Calculated properties

Within r2SCAN meta-GGA, HgZnF6 [P-1] is found to have a real part ε_1 of the complex permittivity for 633 nm light of 3.0 and an optical dielectric constant (imaginary part, 633 nm) of 5.8.
Within r2SCAN+rVV10, Li2HPO3·H2O [P21/c] is found to have an electron effective mass m* (in-plane) of 2.0 m₀, a density-of-states mass of conduction electrons of 2.0 m₀, a conduction band effective density of states N_c at 300 K of 7e+19 cm^-3, an energy distance from the lowest conduction band to the next of 0.00 eV, a hole effective mass m_p* of 3.8 m₀ and a m_h* (∥ layers) of 9.8 m₀.
Cm(CO3)F [P-62m] was studied in r2SCAN meta-GGA, where its formation energy relative to the convex hull equals 0.0 meV/atom, its E_coh equals 6.24 eV atom⁻¹, its ρ_calc equals 7.68 g/cc, its net magnetic moment equals 0.00 μB per formula unit and its formation energy with SOC equals -2.753 eV atom⁻¹.
ZrTeS [P21/m] was studied in HSE06 hybrid DFT, where its calculated band gap equals 0.2 eV.
MnFeZn4 [P4/mmm] was studied in HSE06 hybrid DFT, where its c13 equals 57.86 GPa, its c33 equals 134.6 GPa, its c44 equals 72.85 GPa, its largest atomic spin magnetic moment equals 4.223 μB, its Voigt-Reuss-Hill Poisson ratio ν_VRH equals 0.243 and its longitudinal wave velocity of the polycrystalline aggregate equals 4.773 km/s.
Within HSE06 hybrid DFT, CrPSe [P213] is found to have a calculated band gap of 1.8 eV.
Ba2MnS3 [Pnma] (at 300 K) was studied in r2SCAN+rVV10, where its phonon thermal conductivity (κ_ph) equals 2.5 W/m·K, its lattice thermal conductivity κ_pure of isotopically pure material equals 2.5 W/m·K, its lattice thermal conductivity of a polycrystal with 100 nm grains equals 1.7 W/m·K, its lattice thermal diffusivity (D_lat) equals 1.7 mm²/s, its C_V/V equals 1.45 MJ/(m³ K) and its mode-heat-capacity-weighted average anharmonic linewidth as a percentage of frequency equals 1.5.
Within r2SCAN meta-GGA, Co2RhSi [Pnma] is found to have a maximum local magnetic moment of 1.68 μB, a saturation magnetisation μ_0M_s of 0.00 T, an absolute value of the spin polarization at E_F of 0.00 % and an E(lowest non-FM order) − E(FM) of -49 meV per magnetic atom.
Within r2SCAN meta-GGA, WCrB2 [Amm2] is found to have a single-crystal elastic constant C44 of 212 GPa, a single-crystal elastic constant C55 of 215 GPa and a single-crystal elastic constant C66 of 258 GPa.
SiSe2 [I-42d] was studied in r2SCAN+rVV10 and r2SCAN, where its electron Fröhlich parameter α_e equals 0.601, its electron polaron binding energy equals 24 meV, its electron polaron effective mass equals 0.56 m₀ and its average energy of the polar longitudinal-optic modes equals 40 meV.
Pt3Si [Pm-3m] was studied in DFT (PBEsol), where its DOS near E_F (about ±0.2 eV) equals 0.366 states/eV per atom, its average Fermi velocity equals 3.313 10⁵ m/s, its direction-averaged Drude plasma frequency equals 2.827 eV and its orientationally averaged ρλ figure of merit equals 22.82 10⁻¹⁶ Ω m².
BiSc2SbO8 [Cmmm] was studied in r2SCAN meta-GGA, where its calculated minimum vertical gap between the valence and conduction bands equals 1.10 eV and its calculated band gap with SOC equals 1.14 eV.
Hf5Ru6Ga [Immm] was studied in r2SCAN meta-GGA, where its interband imaginary permittivity ε″ at 3 eV equals 19 and its interband imaginary permittivity ε″ at 5 eV equals 15.
L12 CrPt3 [Pm-3m] was studied in AM05, where its DOS near E_F (about ±0.4 eV) equals 1.092 states/eV per atom, its spin polarization around the Fermi energy equals 58.85 % and its largest atomic spin magnetic moment equals 2.659 μB. Experimentally, it has an ordered moment of 2.88 μB (for Cr, polarized neutron diffraction).
Within HSE06+SOC, positive charge carriers (holes) in Y2MgTe4 [C2/m] is found to have a peak thermoelectric power factor per relaxation time at 300 K for a thermopower magnitude of 100 μV/K or more of 5.3 ×10¹⁰ W/(m K² s).
Within r2SCAN+rVV10, RuNiGaAl [Pmmm] is found to have a DOS near E_F (about ±0.2 eV) of 0.264 states/eV per atom and an average Fermi velocity of 5.701 10⁵ m/s.
Ba3Ag2Si2 [C2/m] was studied in r2SCAN meta-GGA, where its CIELAB lightness L* equals 73, its a* value equals -4, its CIE 1976 b* coordinate equals 8 and its C* equals 9.
Within r2SCAN+rVV10 shifted to the HSE06 gap, TlN2F [Cm] is found to have a refractive index n for 589 nm light polarised at 12° to the c axis of 1.68, a refractive index n along [010] at λ = 589 nm of 1.78 and a refractive index for 589 nm light polarised at an angle of 21° to the a-axis of 1.85.
Lu3PtAl3Si2 [P-62m] was studied in r2SCAN meta-GGA, where its density of states at the Fermi energy including spin-orbit interaction equals 0.36 per eV per atom and its E_coh (SOC) equals 5.12 eV atom⁻¹.
ZnTcO3F3 [Pmn21] was studied in r2SCAN meta-GGA, where its average volume per atom equals 14 Å³ per atom.
Ti4MoN4 [I4/m] was studied in r2SCAN meta-GGA, where its Ti-site V_zz equals 0.97 ×10²¹ V/m², its EFG asymmetry (Ti) equals 0.69, its size of the Ti NMR quadrupolar coupling C_Q equals 5.79 MHz, its position of the highest-frequency peak in the titanium NQR spectrum equals 1.18 MHz, its Mo-site V_zz equals -1.71 ×10²¹ V/m² and its EFG asymmetry (Mo) equals 0.00.
a MgGeP2(001) (I-42d)/AlGaAs2(001) (P-4m2) [zincblende (100)] stack was studied in r2SCAN+rVV10, where its shortest cross-interface distance d_min equals 2.37 Å.
Within r2SCAN+SOC, electrons in alpha-TiNI [Pmmn] (remark: The undoped crystal's own electrons and holes change the coefficient by 10 μV/K or more up to 10¹⁹ per cm³ at 300 K, up to 10²⁰ at 600 K and up to 10²⁰ at 900 K, and the second set's often at heavier doping and lower temperature too. Those values, of which some even have their sign reversed, hang on the gap, and on giving electrons and holes the same relaxation time. r2SCAN usually makes a gap too narrow. HSE06 gives these bands a gap of 0.47 eV) is found to have a Seebeck coefficient at 600 K and a carrier concentration of 1e+18 cm⁻³ of -13 uV/K, a Seebeck coefficient at 600 K and a carrier concentration of 1e+19 cm⁻³ of -48 uV/K and a Seebeck coefficient at 600 K and a carrier concentration of 1e+20 cm⁻³ of -98 uV/K.
Within r2SCAN+rVV10 shifted to the HSE06 gap, Tl2Cu2ThTe4 [C2/m] is found to have a long-wavelength limit of the optical refractive index n_∞ of 3.27, a high-frequency relative permittivity of 10.7, an index of refraction at 589 nm of 4.16, a long-wavelength birefringence of 0.068, a Δn(589 nm) of 0.244 and an energy at which direct absorption first reaches 1 per micrometre of 1.53 eV.
CuBi3 [P-1] was studied in r2SCAN+rVV10, where its average volume per atom equals 29 Å³ per atom.
Within r2SCAN+rVV10 with HSE06 band edges, F on O's site in TiSnO3 [P21/m] (site 2e at 0.81 0.25 0.33) is found to have a ZPL (h⁺ capture at q = 0) of 2.18 eV, a lattice reorganization energy λ (h⁺ capture, initial q = 0) of 0.59 eV, an average phonon energy ⟨ħω⟩ for hole trapping at a defect of charge 0 of 75 meV, a lower bound on the electron–phonon coupling strength (Huang–Rhys S) for hole capture at defect charge 0 of 7.8, a classical barrier for nonradiative hole capture in charge state 0 of 1.07 eV and a peak emission energy E_em for hole capture at charge 0 (if radiative) of 1.59 eV.
Au2CdHfSe2Te2 [Fmm2] was studied in DFT (PBEsol), where its harmonic mean of the directional hole effective masses equals 0.410 m₀.
Within r2SCAN meta-GGA, diffusion of oxygen-site sulfur via oxygen vacancies in tetragonal SnO (doubly positive) is found to have a migration energy in the (0 0 1) plane of 0.79 eV and a highest transition state energy for dopant hopping of 0.16 eV.
Within r2SCAN+rVV10, KSrHgSb [F-43m] is found to have an energy offset between the first and second valence bands of 0.53 eV.
Within PBEsol+DMFT at 600 K with a fixed double counting, Fe5Si2B [I4/mcm] is found to have a smaller of the magnetic-ion shares of the valence and conduction band edge states in DMFT, taken as 0 when no gap exists or a wide band sets it of 0.00 % and a DMFT average long-lived local moment per Fe atom of 0.86 μB.
Within r2SCAN meta-GGA, a neutral Ba vacancy in Ba2Ru7O18 [P-1] (Ba-rich) is found to have a defect formation enthalpy ΔH_f of 8.3 eV.
Within HSE06 hybrid DFT, LaCdIn2Al4 [P4/mmm] (uniaxial strain ε = +3% along [110]) is found to have a calculated band gap of 0.0 eV.